Simulation summary

DFT-HSE06 run on AsFHfO4 [C2/m] finished: calculated bandgap = 6.8 eV
DFT-HSE06 run on YTeO4F [C2/m] finished: calculated bandgap = 4.8 eV
GW (G₀W₀@PBE) run on In2O3 [Pbcn], -0.75% uniaxial strain along [010] finished: calculated bandgap = 1.9 eV [observed: unstrained In2O3 (cubic, Ia-3): band gap = 2.8 eV]
DFT-r2SCAN run on AsBiLa2 [R-3m] finished: calculated bandgap = 0.0 eV
PBEsol with ACBN0's U's run on cubic Sc2O3 [Ia-3], on the r2SCAN structure finished: calculated bandgap = 6.0 eV [observed: band gap = 6.0 eV (cubic)]
PBEsol+D3(BJ) run on 2H-CuAlO2 [P63/mmc], +6.75% shear strain between [1-100] and [0001] finished: calculated bandgap = 1.9 eV
DFT-HSE06 run on AgCsF6Pd [P312] finished: calculated bandgap = 3.0 eV
DFT-r2SCAN run on cubic H2La finished: calculated bandgap = 0.0 eV [observed: band gap = 0 eV (metallic, no gap)]
HSE06 with spin-orbit coupling run on BeCdSn2As4 [I-4] finished: calculated bandgap = 0.7 eV
HSE03 run on AmCl3 [P63/m], (0001) surface, 8.2 Å film (remark: doubtful) finished: calculated bandgap = 1.9 eV
DFT-HSE06 run on OZn [P63/mmc] finished: calculated bandgap = 1.7 eV [observed: OZn (hexagonal, P63mc): band gap = 3.3 eV]
HSE12 run on As2C2Ti3V [P3m1] finished: calculated bandgap = 0.0 eV
r2SCAN-L run on MgTa3B8 [P6/mmm] finished: calculated bandgap = 0.0 eV
HISS run on V [Pm-3n] finished: calculated bandgap = 0.0 eV [observed: V (Im-3m): band gap = 0 eV (a metal, no gap)]
DFT-HSE06 run on Cs2PdBi2 [Cmcm] finished: calculated bandgap = 1.0 eV
r2SCAN+rVV10 run on Ag2CdSeSnTe3 [Cm] finished: calculated bandgap = 0.1 eV
DFT-HSE06 run on Ca3Si4P6 [P21/m] finished: calculated bandgap = 0.9 eV
DFT (LDA) run on HfS2Se4TiZr [Cm] (remark: doubtful: the gap is so narrow that the bands may be crossed or inverted) finished: calculated bandgap = 0.0 eV
DFT-HSE06 run on O2Ti [C2/m] finished: calculated bandgap = 4.5 eV [observed: O2Ti (phase not stated): band gap = 3.1 eV (298 K)]
DFT-HSE06 run on LuV0.25P0.75O4 [I41/amd], random solid solution finished: calculated bandgap = 5.0 eV
PBEsol+D3(BJ) run on Cs3Cl2Br [P-3m1] finished: calculated bandgap = 4.4 eV
DFT-r2SCAN run on ScNiCu2 [Pmmn] finished: calculated bandgap = 0.0 eV
TPSS run on Cr5MgSe5Te3 [Cm] finished: calculated bandgap = 0.0 eV
HSEsol run on MgNbPt2 [P4/mmm] finished: calculated bandgap = 0.0 eV
DFT-HSE06 run on FInO4W [C2/m] finished: calculated bandgap = 6.1 eV
vdW-DF2 run on BiIn2Sb [I-42d] finished: calculated bandgap = 0.0 eV
r2SCAN+D4 run on IBrCl2 [P-1] finished: calculated bandgap = 1.7 eV
DFT-HSE06 run on CaW2O6 [P-31m] finished: calculated bandgap = 0.0 eV
DFT-PBEsol run on CuGa2Ni2RuV2 [C222] finished: calculated bandgap = 0.0 eV
DFT-HSE06 run on Yb2GeSe4 [P21/m] finished: calculated bandgap = 1.1 eV
r2SCAN+D4 run on I2La2Te [R-3m] finished: calculated bandgap = 0.0 eV
DFT-HSE06 run on CuI2O2Sr2 [I4/mmm] finished: calculated bandgap = 2.3 eV